First-principles data

At the HSE level, C13H10BrN5O8 [P1, No. 1] shows a calculated least direct gap of 2.81 eV and a calculated band gap with spin-orbit coupling of 2.81 eV.
According to r²SCAN, Cu7Sn3 [C2/m, No. 12] (uniaxial strain ∥ [001]: +3%, transverse dimensions constant) (remark: doubtful: the k-mesh, or the interpolation on it, may be too coarse) has an energy relative to the unstrained cell of 5.084 meV/atom and a uniaxial stress, positive in tension of 3.287 GPa.
At the r²SCAN level, the (0001) surface of CaScIrO6 [P-31c] (ending in half a plane of Ca over 3 O) shows an outer atoms move out from slab middle (Ca) of -1.37 Å.
As measured, Ni2TiSn (Fm-3m) has a volume of 14.11 Å³/atom (diffraction). According to AM05, full-Heusler Ni2TiSn has a volume of 13.7 Å³ per atom.
At the r2SCAN with HSE06 band edges level, P replacing Si (P_Si) in Cu2ZnSiTeS3 [Cm, No. 8] (optimal growth conditions for forming the defect) shows a formation energy with Fermi level in mid gap of 2.51 eV.
At the r²SCAN level, Rh2Pt8Sb [C2/m, No. 12] shows a sizes of spin moments (with spin-orbit coupling, Rh) of 0.67 μB, a sizes of spin moments (with spin-orbit coupling, Pt) of 0.14 μB and a net spin moment (with spin-orbit coupling) of 2.40 μB per formula unit.
At the r²SCAN level, a crystalline WZrC2 gate electrode on a-Al2O3, interfacial oxygen 2 nm⁻² (remark: a learned potential made the glass; this method failed its lab check) shows an effective work function of 4.791 eV.
At the r²SCAN level, Ti2TaN2 [R-3m, No. 166] shows a density of 8.68 g/cm³, an energy above competing phases of 235 meV/atom, a cohesive energy of 6.71 eV/atom and a states at Fermi level of 0.39 per eV per atom.